{"compound": "Ni3PtZn4", "space_group": "Pmmm", "method": "DFT-r2SCAN", "volume [Å³ per atom]": 12.3}
{"compound": "La3Zn4Sn4", "space_group": "Immm", "method": "DFT-r2SCAN", "volume [Å³ per atom]": 24.9}
{"compound": "SrAu3In3", "space_group": "Pmmn", "method": "DFT-r2SCAN", "volume [Å³ per atom]": 23.5}
{"compound": "Ba₂LaNbO₆", "space_group": "I4/m, #87", "system": "-1.6% axial strain in the [100] direction", "method": "DFT-r2SCAN", "volume [Å³ per atom]": 16.1, "experimental value": "unstrained Ba2LaNbO6 (C2/m): volume 15.61 Å³/atom (300 K, diffraction)"}